[PBEsol] rhombohedral Sb (R-3m), at a pressure of 0.5 GPa (remark: doubtful): near-Fermi-level density of states (DOS, window half-width ≈ 0.2 eV) = 0.074 states/eV per atom, direction-averaged Drude plasma frequency = 2.563 eV, product of resistivity and electron mean free path, averaged over directions = 70.32 10⁻¹⁶ Ω m², bulk resistivity × MFP, basal plane = 59.33 10⁻¹⁶ Ω m², ρ0λ along c = 111.7 10⁻¹⁶ Ω m²
[r2SCAN] Ga2Y (P6/mmm): net spin moment = 0.00 μ_B/atom
[PBE] InNb3 (Pm-3n): near-Fermi-level density of states (DOS, window half-width ≈ 0.2 eV) = 1.606 states/eV per atom
[PBEsol on HSE06 bands + SOC] GaSb: electron mobility averaged over all directions at 300 K = 34180 cm²/Vs, electron mobility along the stress direction at 300 K = 34180 cm²/Vs, average electron mobility perpendicular to the stress at 300 K = 34180 cm²/Vs, orientation-averaged mobility of holes at 300 K = 937.7 cm²/Vs, μh along the stress axis at 300 K = 937.7 cm²/Vs, μp (⊥ stress, avg., 300 K) = 937.7 cm²/Vs; vs observed: electron mobility 4000 cm²/(V s) (ZnS type), hole mobility 1000 cm²/(V s) (300 K, handbook's upper value for pure samples)
[r2SCAN] CsCl-type USb: mean atomic volume = 26.6 A^3/atom; vs observed: USb (Fm-3m): volume 29.66 Å³/atom (diffraction)
[LDA] ordered Sn0.25Si0.75 (R3m), +0.5% [11-20] uniaxial strain (remark: doubtful: the gap is so narrow that the bands may be crossed or inverted): computed bandgap = 0.03 eV
[PBE+D3(BJ)] ScSbSeTe2 (R3m), sheet, 3 layers: energy of cleavage = 0.81 J/m²
[r2SCAN+rVV10] GdBiI6 (R3): computed offset of the lowest direct gap above the band gap Eg in a free-standing single layer = 0.04 eV, ionisation energy of a free-standing layer = 6.81 eV, vacuum level difference across the freestanding monolayer = 0.00 eV, computed band gap shift of the free-standing single layer relative to the bulk = 0.12 eV, areal magnetization of an isolated monolayer = 14.0 μB per nm²
[r2SCAN] LiPd2Sb (Fm-3m): photon-energy span of the hyperbolic band = 0.00 eV, plasma energy (minimum over polarisation directions) = 6.94 eV, variation of reflectance R with polarisation at 633 nm = 0 points, middle principal plasma frequency normalised by the highest = 1
[r2SCAN] NaKTe (P6_3mc): ε(0) = 10.4
[r2SCAN+D4] BiTeCl (P3m1): mean atomic volume = 33.5 A^3/atom
[r2SCAN] FeCsS2 (Immm): largest atom-resolved magnetic moment = 3.27 μB, magnetisation μ0M = 0.00 T, lowest energy among non-FM spin configurations, referenced to FM = -603 meV per magnetic atom
[r2SCAN] In2Sr (P6_3/mmc): lowest principal resistivity ρ_min at 300 K (phonon scattering only) = 34.99 μΩ·cm, ratio of the largest to the smallest principal resistivity = 2.26, ρph(77 K) from Ziman's formula with r2SCAN = 8.75 μΩ·cm, r2SCAN relative temperature coefficient of the electron-phonon resistivity, d(ln ρ)/dT, at 300 K = 0.345 % per K, Drude momentum relaxation time at T = 300 K calculated with r²SCAN = 43.8 fs, ħω_p (r²SCAN) = 1.61 eV
[r2SCAN] ScAu2 (I4/mmm): photon-energy span of the hyperbolic band = 0.00 eV, CIE 1976 a,b chroma = 6, L* = 78, red–green coordinate a* = -5, yellowness (b*) = 4, plasma energy (minimum over polarisation directions) = 4.17 eV
[LDA] Te (Pm-3m): near-Fermi-level density of states (DOS, window half-width ≈ 0.4 eV) = 0.542 states/eV per atom, relative total energy (P3121 phase taken as zero) = 13.35 meV atom⁻¹
[r2SCAN] Ti2HfScN4 (P3m1): ρ_calc = 7.44 g/cc, signed distance to the hull of all other phases (positive above) = 37 meV atom⁻¹, energy of cohesion = 6.85 eV per atom, density of states at the Fermi level = 0.33 per eV per atom
[PBE] bcc Na: near-Fermi-level density of states (DOS, window half-width ≈ 0.2 eV) = 0.459 states/eV per atom, Fermi-surface average of vF = 10.66 10⁵ m/s
[r2SCAN] TcLuB4 (P6/mmm): mean atomic volume = 9.7 A^3/atom
[MACE-MPA-0 (machine-learned potential)] TiTa2VC4 (P4/mmm): C44 = 180.7 GPa, νH = 0.232, longitudinal sound speed in the polycrystalline material = 7.793 km s⁻¹, vt (polycrystal) = 4.602 km s⁻¹, elastic-constant Debye temperature TD = 695.2 K
[PBEsol] GaBP2 (P3m1): elastic-constant Debye temperature TD = 610.5 K
[r2SCAN] ScYLa2O6 (R3): ρ_calc = 5.78 g/cc, signed distance to the hull of all other phases (positive above) = 47 meV atom⁻¹, energy of cohesion = 7.06 eV per atom
[PBE] Cs2CuF4 (Cmce): mean atomic volume = 21.1 A^3/atom
[r2SCAN] FeH (F-43m): mean atomic volume = 7.5 A^3/atom
[r2SCAN+rVV10] Be4KAs3 (P4/mmm): bulk modulus B0 = 52 GPa
[r2SCAN] In2ZnLi2O5 (Cm): mean atomic volume = 10.6 A^3/atom
[PBE] GaRuSc2 (Fm-3m): computed bandgap = 0.00 eV
[r2SCAN] Gd2Rb3O5 (Pm): ρ_calc = 5.89 g/cc, signed distance to the hull of all other phases (positive above) = 27 meV atom⁻¹, energy of cohesion = 4.94 eV per atom
[r2SCAN] inverse Heusler AlCoFe2: net spin moment = 1.54 μ_B/atom
[r2SCAN] AlY5Ge2 (Ama2): rms group velocity of electrons at the Fermi energy = 1.41 10⁵ m/s
[r2SCAN] CrMoB4 (R-3m): ρ_calc = 6.27 g/cc, signed distance to the hull of all other phases (positive above) = 16 meV atom⁻¹, energy of cohesion = 6.03 eV per atom, density of states at the Fermi level = 0.35 per eV per atom
[HSE06] GaSiSe (R-3m): computed minimum direct energy gap = 1.57 eV
[PBEsol] ScZr3Ni2 (Fmm2): mean atomic volume = 17.7 A^3/atom